Simulation summary

| Compound | Symmetry | Case | Theory | Remark | Result | measured |
|---|---|---|---|---|---|---|
| monoclinic LuWO₄ | P2/c | - | r2SCAN+U+rVV10 | - | bulk elastic modulus 184 GPa | - |
| cubic RhPtGe | F4̄3m | - | DFT-r2SCAN | - | second-order elastic constant C11 342 GPa; second-order elastic constant C12 138 GPa; second-order elastic constant C44 52.3 GPa | - |
| BaAg2Ga2 | P4/nmm | - | DFT-r2SCAN | - | N_5d(EF) of Ba in states/(eV·Ba atom) 0.76; N_4d(EF) of Ag in states/(eV·Ag atom) 0.079; N_4s(EF) of Ga in states/(eV·Ga atom) 0.052; N_4p(EF) of Ga in states/(eV·Ga atom) 0.93 | - |
| orthorhombic MgZr₂O₅ | Cmcm | - | DFT-HSE06 | - | theoretical lowest direct bandgap 6.17 eV; theoretical SOC-corrected band gap 6.04 eV | - |
| trigonal CsMgInCl₆ | P312 | - | r2SCAN+rVV10 shifted to the HSE06 gap | - | direct optical absorption onset E_onset at 1 μm⁻¹ 5.41 eV; theoretical blueshift of the absorption onset from the bandgap 0.05 eV; direct optical absorption onset E_onset at 10 μm⁻¹ 5.69 eV; α at 589 nm (direct transitions only) 0.00 per μm; limiting efficiency of a 0.5-micrometre-thick solar cell based on the direct absorption spectrum 0.0 % | - |
| Ba2Mg(BO3)2 | R-3m | N on O's site | DFT-HSE06 | - | donor level (+/0) above Ev 0.71 eV; donor level (+/0) below Ec 5.90 eV; acceptor level (0/−) above Ev 2.69 eV; acceptor level (0/−) below Ec 3.92 eV | - |
| trigonal Cu₂HfP₂ | P3̄m1 | at 8 GPa | r2SCAN-L | - | N(E) within ~0.2 eV of EF 0.107 states/eV per atom | - |
| triclinic C₁₀H₁₈Cu₃N₄O₁₆P₄ | P1̄ | - | DFT-HSE06 | - | max. abs. magnetic moment per Cu atom (within atomic spheres) 0.79 μ_B | - |
| monoclinic HfZrCo₂Sb₂ | Pm | - | r2SCAN shifted to the HSE06 gap | - | theoretical blueshift of the absorption onset from the bandgap 0.72 eV; direct optical absorption onset E_onset at 10 μm⁻¹ 2.32 eV; α at 589 nm (direct transitions only) 0.14 per μm; limiting efficiency of a 0.5-micrometre-thick solar cell based on the direct absorption spectrum 12.1 % | - |
| triclinic CaBi₁₅Ti₁₂O₄₈ | P1 | - | DFT-HSE06 | - | theoretical E_gap 0.88 eV | - |
| rhombohedral KAg₂LaCl₆ | R3 | - | r2SCAN+rVV10 | - | ab-plane effective electron mass 0.63 m_0; electron mass parallel to the c-axis 0.57 m_0 | - |
| hexagonal Co₃Si | P6₃/mmc | Co 2p core level, reference: CoTe2, in space group 164 | DFT-r2SCAN | - | binding energy with respect to EF 778.18 eV; chemical shift of the core level 0.12 eV; initial-state contribution to the core-level shift 0.73 eV; final-state part of the XPS binding energy shift -0.60 eV | - |
| orthorhombic Sc₃Pd | Cmcm | - | DFT-r2SCAN | - | N_3d(EF) of Sc in states/(eV·Sc atom) 0.87; N_4d(EF) of Pd in states/(eV·Pd atom) 0.090 | - |
| Mg3Hf3Ir3In2Ga | Imm2 | - | DFT-HSE06 | - | enthalpy of formation -0.60 eV/atom | - |
| tetragonal MoSn₅ | I4/mcm | (100) facet, 7.1 Å film | DFT-PBEsol | - | theoretical E_gap 0.00 eV | - |
| two-layer BiBr₃ slab | - | - | r2SCAN+rVV10 | this method failed a lab check: normal stiffness | out-of-plane interlayer force constant per unit area 33.6 GPa/nm | - |
| tetragonal MgHfN₂ | I4₁/amd | - | DFT-HSE06 | - | κL along the highest-κL direction (BTE, HSE06, 300 K) 16.06 W/(m·K); HSE06 gain in phonon thermal conductivity at 300 K on removing isotope scattering 1.8 % | - |
| monoclinic SnSbSe₂ | P2₁/m | -1% biaxial strain in the (001) plane | DFT-HSE06 | - | theoretical E_gap 0.00 eV | - |
| tetragonal Ta₄NiAl | P4/nbm | (102) facet, no spin | DFT-r2SCAN | - | γ_surf 2.86 J m-2 | - |
| monoclinic SrTa₂O₆ | C2/m | - | DFT-r2SCAN | - | average volume per atom 14.8 A^3/atom | SrTa2O6 (Pnma): volume = 13.12 Å³/atom (diffraction) |
| monoclinic CaMo₂O₂(PO₄)₂ | C2/c | - | r2SCAN+U | - | bulk elastic modulus 124 GPa | - |
| cubic RhAs₃ | Im3̄ | - | r2SCAN+rVV10 | - | enthalpy of formation -0.50 eV/atom | - |
| LaCo6Ga12 | R-3m | - | DFT-r2SCAN | - | maximum spin moment within an atomic sphere 0.68 μ_B | - |
| tetragonal ScVCu₄Zn₂ | P4/mmm | - | r2SCAN + spin-orbit coupling | - | V orbital moment for magnetization along the c axis -0.016 μ_B | - |